Simulation summary

According to r²SCAN, tetragonal NbAl4 (I4/mmm) has an atomic volume of 15.8 A^3/atom.
At the r²SCAN level, ZnNiO2 (P4/mmm) shows an atomic volume of 9.4 A^3/atom.
According to r²SCAN, cubic Fe2NiRh (Pm-3m) has an atomic volume of 12.5 A^3/atom.
According to PET-OMat-S (machine-learned potential), rock-salt SrTe (Fm-3m) has an atomic volume of 38.0 A^3/atom.
Experiment gives unstrained La2O2S (P-3m1) a volume of 19.70 Å³/atom (diffraction). At the LAK level, hexagonal La2O2S (under biaxial strain of +1.6% in the (0001) plane) shows an atomic volume of 20.8 A^3/atom.
According to GGA-PBE, rhombohedral RbAcS2 (R-3m) has an atomic volume of 33.4 A^3/atom.
At the GGA-PBEsol level, trigonal ordered Ga0.5Al0.5P (P3m1) shows an atomic volume of 20.3 A^3/atom.
Experiment gives Ca(SCN)2 (C2/c) a volume of 17.37 Å³/atom (diffraction). According to r2SCAN+rVV10, orthorhombic Ca(SCN)2 (Immm) has an atomic volume of 18.5 A^3/atom.